Calculated properties

Within r2SCAN+rVV10, Sr2CaP2 (Cmc21) is found to have a mass density of 3.10 g/cc, an energy relative to competing phases of 23 meV atom⁻¹ and an atomization energy per atom of 3.93 eV atom⁻¹.
Fe2RhBr8 (Cm) was studied in r2SCAN+U+rVV10, where its energy above hull (E_hull) equals 98 meV atom⁻¹ and its mass density equals 4.46 g/cc.
Within DFT-HSE06, a carbon atom occupying a phosphorus lattice site (C_{P}) in BeCdGe2P4 (I-4) is found to have a (0/-1) CTL above the VBM of 0.04 eV and a (0/-1) CTL below the CBM of 1.68 eV.
Within HSE06+D3(BJ), C36H30N4 (P-1) (remark: doubtful: the cell isn't fully relaxed) is found to have a calculated direct band gap of 1.151 eV.
BaCa6Bi2SiO6 (Cmcm) was studied in DFT-r2SCAN, where its net magnetic moment μ equals 0.00 μB per atom.
BeCdSn2P4 (I-4) was studied in r2SCAN+SOC, where its undoped a-axis Seebeck coefficient at 600 K equals -296 uV/K, its undoped a-axis Seebeck coefficient at 900 K equals -177 uV/K, its intrinsic c-axis thermopower at 600 K equals 78 uV/K and its intrinsic c-axis thermopower at 900 K equals 215 uV/K.
PdAs2F8 (C2/m) was studied in r2SCAN+rVV10 shifted to the HSE06 gap, where its refractive index (589 nm, 16° from c) equals 1.53, its refractive index at 589 nm in a direction 15° from the a axis equals 1.69 and its real part of the refractive index for E ∥ b at 589 nm equals 1.79.
YScF6 (Fm-3m) was studied in DFT-HSE06, where its calculated direct band gap equals 9.380 eV.
Within DFT-r2SCAN, a (110)-oriented surface of YPt2 (Fd-3m) (terminated by a half layer of Pt over YPt) is found to have a perpendicular relaxation of the outermost platinum atoms away from the slab's central plane of -0.22 angstrom.
F on O's site in C18H15CrNO3 (P-1) (site 2i at 0.41 0.1 0.03) was studied in r2SCAN+rVV10 with HSE06 band edges, where its number of unpaired electrons in the +1 charge state equals 0.00, its number of unpaired electrons in the 0 charge state equals 1 and its number of unpaired electrons in the -1 charge state equals 0.00.
AcPd3Au2 (P6/mmm) was studied in DFT-r2SCAN, where its calculated VBM–CBM gap equals 0.00 eV.
Within DFT-r2SCAN, the (10-10) surface of LuMn6Sn6 (P6/mmm) is found to have a surface energy γ of 0.94 J/m^2.
ThCoC2 (Amm2) was studied in DFT-r2SCAN (remark: metallic, and in good metals electrons carry most of the heat), where its Pugh ratio (K/G) equals 2.01, its longitudinal speed of sound equals 5.73 km s⁻¹, its S-wave velocity V_S equals 3.13 km s⁻¹, its average elastic wave velocity v_m equals 3.49 km s⁻¹, its Θ_D equals 441 K and its κ_L,min equals 1.2 W m⁻¹ K⁻¹. Experimentally, it has a Debye temperature of 449 K (roughly, from the low-temperature heat capacity, on a polycrystal).
An aluminum atom occupying a germanium lattice site (Al_{Ge}) in magnesium germanium nitride (I-42d) was studied in DFT-HSE06 (remark: further charges may be stable), where its (0/-1) CTL above the VBM equals 0.55 eV and its (0/-1) CTL below the CBM equals 3.41 eV.
CrMn4Ru (C2) was studied in DFT-r2SCAN, where its log-log slope of magnetic moment versus volume equals 0.96 and its hydrostatic bulk modulus equals 98.9 GPa.
Within DFT-r2SCAN, Y3Fe (Pnma) is found to have a ⟨μ_spin(Fe)⟩ within atomic spheres of 2.43 Bohr magnetons.
ordered Hf0.5Zr0.5Li (P4mm) was studied in DFT-HSE06, where its ΔE_f equals 0.09 eV atom⁻¹.
LuTiF6 (Immm) was studied in r2SCAN+U, where its conduction-band effective mass equals 4.40 m_0.
Na3PuCl8 (P2) was studied in r2SCAN+U, where its ΔE_f equals -1.82 eV atom⁻¹.
La4ThP5 (I4/m) was studied in r2SCAN+rVV10, where its real part ε_1 of the complex permittivity for 633 nm light equals 9.6 and its ε″(633 nm) equals 7.9.
Y2PtSn2 (C2/m) was studied in DFT-r2SCAN, where its net magnetic moment μ equals 0.06 μB per atom.
ordered ScAgAl0.75In0.25 (Imm2) was studied in DFT-r2SCAN, where its ΔE_f equals -0.40 eV atom⁻¹.
ordered Nb0.5Ta0.5W2 (Cmmm) was studied in DFT-HSE06, where its near-Fermi-level density of states (DOS, window half-width ≈ 0.2 eV) equals 0.347 states/eV per atom.
Within DFT-PBEsol, PtAg (Pmmn) is found to have a calculated VBM–CBM gap of 0.00 eV.